Calculated properties

BaSrGa4 (space group P6/mmm, no. 191); r2SCAN; wavelength (dip in reflectance): 540 nm; reflectance (dip in reflectance): 24 %
Fm-3m ZrN(100) on P63mc BeO(11-20); r2SCAN+rVV10; shortest distance across: 1.89 Å; interface dipole: -1.44 eV
La2Au4Ag3 (space group Fmmm, no. 69), (001) face, film thickness 14.5 Å; PBEsol; work function: 3.9 eV
V2O5 (space group C2/m, no. 12), Cl at the O position, lattice site 4i, frac. coords [0.15, 0, 0.48]; r2SCAN+rVV10 with HSE06 band edges (remark: further charges may be stable); emission width at 300 K (hole capture at charge 0): 0.44 eV
LuAgS2 (space group P3m1, no. 156), (10-12) face; r2SCAN; surface energy: 0.5 J/m2
NaCl-type DyBi; r2SCAN; phonon-limited resistivity at 300 K: 25 μΩ cm; vs measured: resistivity 40.2 μΩ cm (single crystal, 300 K, four-probe ac)
CdYAl4 (space group Immm, no. 71); WC (remark: doubtful: it includes the strain energy of another functional's geometry); formation energy: -0.2 eV/atom
Mg3PbZn2S6 (space group P1, no. 1); HSE06; calculated band gap: 2.7 eV
TaNb2Cr2Mo (space group Cmmm, no. 65), (010) in-plane biaxial strain of +2.4%; HSE12 (remark: without LO-TO splitting); highest zone-center phonon frequency: 262 cm-1
Mg3Mn2Co7 (space group R-3m, no. 166); r2SCAN; net magnetic moment: 1.5 μB/atom
Zn4Cu (space group I4/mmm, no. 139), cell parameters taken from Pt4Cu; r2SCAN (remark: without LO-TO splitting); highest zone-center phonon frequency: 169 cm-1
MgCdS2 (space group P1, no. 1); r2SCAN; elastic constant (C45): 0.9 GPa; elastic constant (C46): 3.9 GPa; elastic constant (C56): -0.7 GPa
MgV5O12 (space group P1, no. 1), absolute temperature 300 K; r2SCAN+U; frequency below which heat is carried in 100 nm grains (50%): 71 cm-1; frequency below which heat is carried in 100 nm grains (90%): 293 cm-1
black P (space group Cmce), at 600 K; r2SCAN+rVV10; frequency below which heat is carried (50%): 97 cm-1; frequency below which heat is carried (90%): 215 cm-1
In2Ga3N2Sb3 (space group R3m, no. 160); PBEsol; density of states within about 0.2 eV of the Fermi level: 0.238 states/eV per atom
BaYPdNiO5 (space group P4mm); LDA (VWN); density of states within about 0.2 eV of the Fermi level: 0.289 states/eV per atom
C14H12CdN4OS2 (space group C2/c, no. 15); r2SCAN+rVV10; bulk modulus: 19 GPa
InCrO4 (space group Cmcm, no. 63); r2SCAN+U; elastic constant (C11): 191 GPa; elastic constant (C12): 66.8 GPa; elastic constant (C13): 67.6 GPa; elastic constant (C22): 84.8 GPa; elastic constant (C23): 52.0 GPa; elastic constant (C33): 152 GPa
La3Pt2P4 (space group C2/m, no. 12); r2SCAN; permittivity at 633 nm (ε1): 3.8; permittivity at 633 nm (ε2): 14
TiGeO4 (space group Cmmm, no. 65), n-type carriers; r2SCAN + SOC; Seebeck coefficient at 600 K (doping 1e+18 per cm³): -544 μV/K; Seebeck coefficient at 600 K (doping 1e+19 per cm³): -348 μV/K; Seebeck coefficient at 600 K (doping 1e+20 per cm³): -169 μV/K; Seebeck coefficient at 600 K (doping 1e+21 per cm³): -71 μV/K
Zn3BeO4 (space group Pmn21, no. 31), Gd at the Zn position, Wyckoff position 2a (0, 0.15, 0); HSE06 (remark: 4f levels left out); transition level above valence band (+1/0): 3.43 eV; transition level below conduction band (+1/0): 0.06 eV
Zn2SiO4-III (space group Pnma, no. 62); r2SCAN; volume: 12 Å³/atom; vs measured: Zn2SiO4 (R-3): volume 12.46 Å³/atom (diffraction)
PoBiBr (space group P3m1, no. 156), ultrathin sheet, 2 layers thick; MS2; hole mass (harmonic mean over directions): 0.945 m_e
Cs2MgH4 (space group I4/mmm, no. 139), n-type carriers; r2SCAN + SOC; highest power factor over relaxation time (with a coefficient of at least 100 microvolt per K, 300 K): 13 ×10¹⁰ W/(m K² s)